DFT results

formula  space group  functional  result  lab value
TlPaF6  Fm-3m  DFT (r2SCAN)  magnetic moment 0.00 μ_B/atom  -
Cu2PtCl6  Pnnm  r²SCAN+rVV10  average volume per atom 22.4 Å^3/atom  -
K<sub>2</sub>MnCrSe<sub>4</sub>  I-4, tetragonal  DFT-PBE  average volume per atom 30.0 Å^3/atom  -
BaCrSeS  P2<sub>1</sub>/m, monoclinic  DFT-PBE  mass per unit volume 4.62 g/cm³; formation energy with respect to competing phases 87 meV per atom; atomization energy per atom 4.18 eV atom⁻¹  -
Co<sub>2</sub>B  I4/mcm, tetragonal  DFT (r2SCAN)  average volume per atom 8.6 Å^3/atom  volume 8.85 Å³/atom (diffraction)
KNb(BO3)2  R-3m  hybrid DFT (HSE06)  theoretical minimum vertical gap between the valence and conduction bands 3.83 eV  -
CdGa<sub>2</sub>Se<sub>2</sub>S<sub>2</sub>  Fmm2, orthorhombic  HSE06+D3  theoretical band gap 2.03 eV  CdGa2Se2S2 (phase not stated): band gap 2.67 eV (300 K, direct, absorption)
CoCrVO<sub>5</sub>  C2/c, monoclinic  PBE+U  mass per unit volume 4.11 g/cm³  -